crystal, symmetry, system, theory, remark, result, observed
WSSe, "P6̄m2, hexagonal", "(0001) biaxial strain, ε = +0.5%", rev-vdW-DF2, -, calculated smallest direct gap 0.869 eV, "WSSe (alloy, P63/mmc): optical gap = 1.77 eV (1 layer, micro-photoluminescence peak)"
Ca₂GeO₄, "I4/mmm, tetragonal", at 16 GPa, DFT (PBEsol), -, calculated smallest direct gap 4.545 eV, -
sodium nickel oxide Na₂NiO₃, "C2/m, monoclinic", same cell size and shape as Na₂PdO₃, HSE06 hybrid DFT, -, calculated smallest direct gap 2.376 eV, -
ordered Ga₀.₄Al₀.₆P, "Imm2, orthorhombic", -, r²SCAN+rVV10, -, calculated smallest direct gap 1.839 eV, -
K3Ag3P2, R-3m, -, LC-ωPBE+SOC, -, calculated smallest direct gap 5.636 eV, -
indium aluminum arsenide In₂AlAs₃, "P6₃mc, hexagonal", -, HSE06 hybrid DFT, -, calculated smallest direct gap 1.006 eV, -
Ga₂AlBP₄, "R3m, rhombohedral", "(112̄0) biaxial strain, ε = -1.5%", r2SCAN meta-GGA, -, calculated smallest direct gap 1.037 eV, -
Al₄CO₄, "Cmc2₁, orthorhombic", +4.5% [010]/[100] shear strain, evGW0@r²SCAN, -, calculated smallest direct gap 6.444 eV; median energy of optical transitions 12.04 eV, -
beryllium silver lead selenide BeAg₂PbSe₄, "I4̄, tetragonal", same cell size and shape as BeAg₂GeSe₄, r²SCAN+rVV10, -, calculated smallest direct gap 0.357 eV, -
yttrium scandium aluminum nitride YSc₂AlN₄, "R3̄m, rhombohedral", "(101̄0) biaxial strain, ε = +1.6%", HSE06 hybrid DFT, -, calculated smallest direct gap 2.274 eV; E_strained − E_unstrained 7.511 meV per atom; average in-plane stress (σxx + σyy)/2 (tensile > 0) 6.454 GPa, -
LiHg₂TlSe₂O₂, "C2, monoclinic", -, HSE06 hybrid DFT, doubtful, calculated smallest direct gap 0.368 eV, -
2H-SiC, -, "biaxially strained by +1.5% in the (112̄0) plane, cell otherwise fixed", r2SCAN meta-GGA, -, calculated smallest direct gap 4.443 eV, "unstrained SiC (cubic, F-43m): smallest direct gap = 6.0 eV (300 K)"
rock-salt TlCl, Fm-3m, -2% biaxial strain in the (110) plane, QSGW, -, calculated smallest direct gap 3.963 eV, "unstrained TlCl (CsCl structure, Pm-3m): smallest direct gap = 3.41 eV (4.2 K, X6+ to X6-)"
NaAs₃O₄Br₂, "Amm2, orthorhombic", -, HSE06 hybrid DFT, -, calculated smallest direct gap 2.552 eV; reciprocal of the direction-averaged inverse hole effective mass 0.923 mₑ, -
Li₃AsO₄, "P4̄3n, cubic", "biaxially strained by +3% in the (001) plane, cell otherwise fixed", HSE06 hybrid DFT, -, calculated smallest direct gap 5.817 eV; median energy of optical transitions 12.36 eV; E_strained − E_unstrained 7.782 meV per atom; average in-plane stress (σxx + σyy)/2 (tensile > 0) 4.183 GPa, -
zircon LuVO₄, -, +1% [110] uniaxial strain, HSE06 hybrid DFT, -, calculated smallest direct gap 4.483 eV, unstrained LuVO4 (I41/amd): band gap = 3.87 eV (luminescence excitation spectra)
SiGe, C2/m, -, HISS, -, calculated smallest direct gap 1.692 eV, -
AgBC₄N₄, "P4̄3m, cubic", at 1.5 GPa, vdW-DF-cx, -, calculated smallest direct gap 4.195 eV, -
Li₂MgSiS₄, "I4̄, tetragonal", "(001) biaxial strain, ε = +1%", B1WC, -, calculated smallest direct gap 4.620 eV, -
tetragonal SrTiO3, I4/mcm, +3.6% shear strain between [110] and [001], r²SCAN+rVV10, -, calculated smallest direct gap 2.272 eV, "unstrained SrTiO3 (perovskite, I4/mcm): band gap = 3.26 eV (single crystal, 3 K, optical absorption)"
ordered AlTeBr₀.₅I₀.₅, "Cm, monoclinic", -, DFT-LDA, -, calculated smallest direct gap 1.685 eV, -
Ag2SeI4, I4/m, -, HSE06 hybrid DFT, -, calculated smallest direct gap 2.365 eV, -
TiBr₂Cl, "Amm2, orthorhombic", "(100) biaxial strain, ε = +1%", rev-vdW-DF2, doubtful: the gap is so narrow that the bands may be crossed or inverted, calculated smallest direct gap 0.131 eV, -
ferroelectric orthorhombic HfO₂, -, -, DSH, -, calculated smallest direct gap 7.178 eV, HfO2 (phase not stated): smallest direct gap = 5.9 eV
aluminum tin telluride AlSnTe₃, "P3̄1m, trigonal", "biaxially strained by +2% in the (0001) plane, cell otherwise fixed", HSE06 hybrid DFT, -, calculated smallest direct gap 1.206 eV, -
CdSnO3, Cmcm, on the lattice of SrSnO3, HISS, -, calculated smallest direct gap 2.985 eV, unstrained CdSnO3 (Pnma): band gap = 3.0 eV (powder)
scandium niobium oxide ScNbO₄, "P4̄m2, tetragonal", -, QSGW, -, calculated smallest direct gap 4.246 eV, "ScNbO4 (monoclinic wolframite-type, P2/c): band gap = 4.8 eV (powder, UV-vis diffuse reflectance)"
ordered AlP₀.₈Sb₀.₂, "I4̄, tetragonal", -, MGGAC, -, calculated smallest direct gap 2.408 eV, -
C2H6Zn, P21/c, on the lattice of C2H6Cd, DD-RSH-CAM, -, calculated smallest direct gap 7.436 eV, -
gallium aluminum phosphide GaAl₅P₆, "P31m, trigonal", +1% [112̄0] uniaxial strain, AM05, -, calculated smallest direct gap 2.062 eV, -
beta-OsP4, P-1, "(001) surface, 11.7 Å film", HISS, -, calculated smallest direct gap 1.401 eV, "bulk OsP4 (h, triclinic, P-1): band gap = 0.6 eV (powder, 450 to 500 K, thermal gap, twice the resistivity activation energy, resistivity vs temperature)"
Lu₂Cu₂SrPbS₆, "Amm2, orthorhombic", +0.75% [100] uniaxial strain, HSE06 hybrid DFT, -, calculated smallest direct gap 2.691 eV; reciprocal of the direction-averaged inverse hole effective mass 1.444 mₑ; E_strained − E_unstrained 0.369 meV per atom; tension-positive uniaxial stress 0.734 GPa, -